| Formula | Symmetry | Functional | Average volume per atom [Å³/atom] | lab value |
|---|---|---|---|---|
| tetragonal LaIrGa$_5$ | #123 | HSE06 hybrid DFT | 19.5 | - |
| orthorhombic ytterbium(II) chloride (YbCl$_2$) | #61 | PET-OMATPES (a learned potential that was trained on r²SCAN), at its own relaxed structure and not DFT's | 24.4 | volume 25.61 Å³/atom (diffraction) |
| tetragonal MgCo$_2$B$_2$ | #139 | r2SCAN meta-GGA | 9.6 | - |
| Ga3Al2N4P | R3m | r²SCAN+D3(BJ) | 12.4 | - |
| orthorhombic NaLiAg$_2$Cl$_4$ | #31 | r²SCAN+rVV10 | 20.2 | - |
| tetragonal SrRuRhAs$_2$ | #119 | DFT (PBEsol) | 19.4 | - |
| triclinic Ag$_{32}$Cu$_{15}$Ga$_2$O$_4$(PO$_4$)$_{15}$ | #1 | r2SCAN meta-GGA | 13.0 | - |
| monoclinic Ga$_2$AlTe$_3$ | #12 | vdW-DF3-opt2 | 30.7 | - |
| monoclinic Cu$_3$Sc$_2$InO$_6$ | #12 | r2SCAN meta-GGA | 13.1 | - |
| tetragonal Ti$_3$NbRu$_4$ | #123 | PET-OMat-S (machine-learned potential) | 15.0 | - |
| monoclinic Ag$_3$Cd$_2$RuO$_6$ | #12 | r2SCAN meta-GGA | 14.6 | - |
| W2RhNi8 | C2/m | DFT (PBEsol) | 11.5 | - |